Calculated properties

[GW (G0W0@r2SCAN)] Sr₃Li₄Ge₂N₆ (space group C2/m, monoclinic): calculated energy band gap = 3.8 eV
[r2SCAN+SOC] Sc-Pt-Pd compound ScPtPd₂ (space group P4/mmm, tetragonal), at 15 GPa: calculated energy band gap = 0.0 eV
[DFT-HSE06] Li-La-Ni-Sn compound LiLaNiSn (space group F4̄3m, cubic): calculated energy band gap = 0.6 eV
[GW (G0W0@r2SCAN)] zircon-type ScVO4 (space group I41/amd): calculated energy band gap = 4.7 eV; vs lab value: optical gap 3.49 eV (77 K, lowest band of the luminescence excitation spectrum)